DFT results

Q: What does r2SCAN+U give for MnB2O4 (Pbcn)?
A: The formation enthalpy is -2.5 eV atom⁻¹.

Q: What does GGA-PBE give for rhombohedral CoO₂Rb (R3̄m)?
A: The magnetization M is 0.0 Bohr magnetons per atom.

Task: estimate the PBEsol+D3(BJ) result for a 2D sheet of Sb₂SeTe₂.
Answer: calculated minimum direct band gap 0.961 eV

Q: What does GGA-PBE give for InGaN2 (P3m1)?
A: The shear modulus (VRH average) is 69.45 GPa, the Young's modulus (Voigt–Reuss–Hill average) is 178.6 GPa, the elastic stiffness c11 is 231.5 GPa, the elastic stiffness c12 is 93.09 GPa and the elastic stiffness c13 is 79.41 GPa.

Task: estimate the r²SCAN result for cubic CaCs₂H₆Os (Fm3̄m).
Answer: crystallographic density Dx 5.49 g/cm³ and cohesive energy of the solid 2.76 eV atom⁻¹

Q: What does r²SCAN give for hexagonal CuGeO₇Tb₃ (P6₃) (remark: 4f moments left out)?
A: The magnetization M is 0.0 Bohr magnetons per atom.

Q: What does WC give for a sheet of SnPtSe4?
A: The calculated minimum direct band gap is 1.262 eV.

Q: What does r²SCAN give for triclinic Ba₂HO₆SrTa (P1)?
A: The crystallographic density Dx is 6.35 g/cm³, the decomposition energy ΔEd (compound minus competing phases) is 25 meV atom⁻¹ and the cohesive energy of the solid is 5.94 eV atom⁻¹.

Q: What does VASP (tuned hybrid, single points) give for a hole in corundum-structured Ga₂O₃ under strains of +1% and 0%?
A: The self-trapping energy EST is 0.706 eV, the barrier for a single hop is 0.270 eV and the optical trap depth E_opt is 2.40 eV.

Task: estimate the r²SCAN result for rhombohedral BiCo₂O₆Rb (R3̄).
Answer: Wulff-averaged surface energy 0.64 J/m^2, area fraction of the dominant facet family in the Wulff shape 42 %, degree of flatness of the equilibrium particle shape 2.25, degree of elongation of the equilibrium particle shape 1, Wulff shape sphericity Ψ 0.82 and formation energy E_f of 5 nm NPs -1.225 eV atom⁻¹

Q: What does PBE+D3(BJ) give for a 2D sheet of triclinic Br₂NbSSe (P1̄) (layer number N = 1)?
A: The cleaving energy is 0.3 J/m^2.

Task: estimate the GGA-PBEsol result for rhombohedral antimony ((101̄0)-plane biaxial strain: -2.25%) (remark: doubtful: the k-mesh, or the interpolation on it, may be too coarse).
Answer: density of states within about 0.2 eV of the Fermi energy 0.116 states/eV per atom

Task: estimate the r2SCAN linear response, mean field result for cubic Ba₂MnO₆Te (Fm3̄m) (transition: Néel).
Answer: mean-field T_N from linear-response exchange constants 110 K

Q: What does r²SCAN give for Sr2Pd6B (Fm-3m)?
A: The volume is 17 Å^3/atom.

Task: estimate the r2SCAN+rVV10 result for tetragonal BiCsPd₅S₂ (P4/mmm).
Answer: crystallographic density Dx 8.53 g/cm³, decomposition energy ΔEd (compound minus competing phases) 40 meV atom⁻¹, cohesive energy of the solid 4.05 eV atom⁻¹ and N(EF) 0.36 per eV per atom

Q: What does revPBE give for cubic FeNi₂O₄ (Fd3̄m) ((001)-plane biaxial strain: -0.75%) (remark: doubtful)?
A: The calculated band gap is 0.0 eV.

Task: estimate the PBE0@PBE result for InGa2AlAs4 (I-42m).
Answer: calculated minimum direct band gap 1.816 eV

Q: What does MACE-MPA-0 (machine-learned potential) give for trigonal Al₂N₃Sc (P3m1) (uniaxial [0001] strain of +2%)?
A: The volume is 12 Å^3/atom.

Task: estimate the vdW-DF-cx result for A15 AuTa₃.
Answer: volume 17 Å^3/atom
As measured, it has a volume of 17.78 Å³/atom (diffraction).

Q: What does r²SCAN give for Nb2AlC MAX phase (P63/mmc)?
A: The density of states within about 0.2 eV of the Fermi energy is 0.367 states/eV per atom.

Q: What does r2SCAN+rVV10 give for Tl3HgBr5 (I4/mcm)?
A: The shear modulus G is 8 GPa and the E is 22 GPa.

Task: estimate the r2SCAN+U fit to orders, Monte Carlo result for perovskite potassium nickel trifluoride (transition: Néel).
Answer: T_N from exchange constants fitted to spin-configuration energies 193 K
Experimentally, KNiF3 (Pm-3m) has a Néel temperature of 246 K (perovskite, single crystal).

Q: What does r²SCAN give for monoclinic Cl₁₀Sc₅Y₂ (C2/m)?
A: The largest local moment is 0.31 μ_B, the saturation magnetization is 0.02 T, the Fermi-level spin polarization magnitude is 37 % and the energetic preference for ferromagnetism over the lowest-lying alternative ordering is 10 meV per magnetic atom.

Q: What does r²SCAN give for NaVO3·H2O (P21)?
A: The crystallographic density Dx is 2.65 g/cm³, the decomposition energy ΔEd (compound minus competing phases) is 26 meV atom⁻¹ and the cohesive energy of the solid is 4.65 eV atom⁻¹.